Computed values

compound, space group, case, theory, remark, result, expt.
C7H4BrNO3, P21/c, -, r2SCAN+rVV10 shifted to the HSE06 gap, -, refractive index at 589 nm (along a) 1.79; refractive index at 589 nm (along b) 1.93; refractive index at 589 nm (perpendicular to the ab plane) 2.07, -
ZrSiSe (001) [P4/nmm]/NaHoS₂ (10-14) [R-3m] stack, -, -, r2SCAN+rVV10, -, shortest distance across 3.30 Å; interface dipole -0.05 eV, -
K₃InAs₂, Ibam, -, r2SCAN+rVV10, -, bulk modulus 19 GPa, -
Ag₂CdSiSe₃Te, Cm, "(100) biaxial strain, ε = -1.5%", PET-OMAD-S (machine-learned potential), -, "energy relative to the unstrained cell 2.347 meV/atom; mean in-plane stress, positive in tension -0.925 GPa", -
FePt₃B₂, Fmm2, -, DFT-r2SCAN, without LO-TO splitting, highest zone-center phonon frequency 381 cm⁻¹, -
Ca2Cu3Ga, R-3m, -, DFT-r2SCAN, -, density 5.313 g/cm³; mean distance to the nearest neighbour 2.800 Å; lattice constant a 5.343 Å; lattice constant c 12.91 Å; mean distance from Cu to its 6 nearest neighbours 2.664 Å, -
La2ZnO4, C2/m, -, DFT-HSE06, -, calculated least direct gap 4.67 eV; calculated band gap with spin-orbit coupling 4.63 eV, -
BiNbO₄, P-1, "neutral missing Nb atom, Wyckoff position 2i (0.28, 0.66, 0.68), Nb-rich limit", DFT-r2SCAN, -, unrelaxed formation energy 18.79 eV; change of net moment 1 μB, -
Rb4Pd, Cmcm, -, r2SCAN+rVV10, -, density 2.27 g/cm³; cohesive energy 1.48 eV/atom, -
Cu2BeSiSe4, I-42m, "Mg on Cu's site, in the growth that favours it most", r2SCAN with HSE06 band edges, -, formation energy with Fermi level in mid gap 1.21 eV, -
KC₃O₄N₃, C2/m, -, DFT-r2SCAN, -, volume 13 Å³ per atom, "volume 12.27 Å³/atom (93 K, diffraction)"
AgVP₂O₇, P2₁/c, -, r2SCAN+U, -, energy above hull 0.0 meV/atom; density 4.19 g/cm³, -
TaB₂ (0001) [P6/mmm]/Cu₂ZnGeS₄ (001) [I-42m] stack, -, -, r2SCAN+rVV10, -, shortest distance across 2.43 Å; interface dipole 0.317 eV, -
Fr₃Rb(TeO₃)₂, P-3m1, -, r2SCAN+rVV10, -, mean electron effective mass 1.50 electron masses, -
Ga₃SiCN₃, Pmn2₁, -, an optimally tuned hybrid (PBE-based), -, tuned share of exact exchange at short range 24.6 %; spread of the Wannier function that it's tuned on 2.26 Å², -
W₂MoTe₆, P3m1, -, r2SCAN+rVV10, -, energy above hull 32 meV/atom; cohesive energy 4.35 eV/atom; density 8.54 g/cm³; formation energy with spin-orbit coupling -0.123 eV/atom, -
Pb2SBr2, Cmcm, -, r2SCAN+rVV10, -, volume 31 Å³ per atom, -
tetragonal rutile SnO₂, -, Nb substituting for Sn neighboring a missing O atom, DFT-r2SCAN, -, binding energy (positive if they attract) (Nb_Sn(+1) + v_O(+2) → Nb_Sn–v_O(+3)) -0.58 eV; binding energy (positive if they attract) (Nb_Sn(+1) + v_O(0) → Nb_Sn–v_O(+1)) -0.29 eV, -
AgHg2BS4, Pmn21, "Ag on Hg's site, in the growth that favours it most", r2SCAN with HSE06 band edges, -, formation energy with Fermi level at valence band top (charge +3) 0.83 eV; formation energy with Fermi level at valence band top (charge +2) 0.42 eV; formation energy with Fermi level at valence band top (charge +1) 0.23 eV; formation energy with Fermi level at valence band top (charge 0) 0.90 eV; formation energy with Fermi level at valence band top (charge -1) 0.97 eV, -
ordered CdSe₀.₅S₀.₅, P3m1, -, r2SCAN+rVV10, -, bulk modulus 58 GPa, -
La₆PtSn₂, P-62m, -, DFT-r2SCAN, -, mean Bader charge (La) 1.02 e; mean Bader charge (Pt) -2.31 e; mean Bader charge (Sn) -1.89 e, -
BaYZn₃GaO₇, P6₃mc, -, DFT-r2SCAN, signs depend on the cell's orientation, second-harmonic coefficient (d33) 2.06 pm/V; second-harmonic coefficient (d31) -0.54 pm/V, -
FeAl, Imma, at 2 GPa, DFT-r2SCAN, -, density of states within about 0.2 eV of the Fermi level 0.536 states/eV per atom; mean Fermi velocity 4.065 10⁵ m/s; spin polarisation near the Fermi level -50.15 %; largest spin moment on one atom 2.387 μB, FeAl (Pm-3m) at ambient pressure: ordered moment 0 μB (for Fe)
Ca₄LaPd₂, P2₁/m, -, DFT-r2SCAN, -, states at the Fermi level per eV per atom of its element (Ca 3d) 0.56; states at the Fermi level per eV per atom of its element (La 5d) 1.65; states at the Fermi level per eV per atom of its element (La 4f) 0.12; states at the Fermi level per eV per atom of its element (Pd 4d) 0.12, -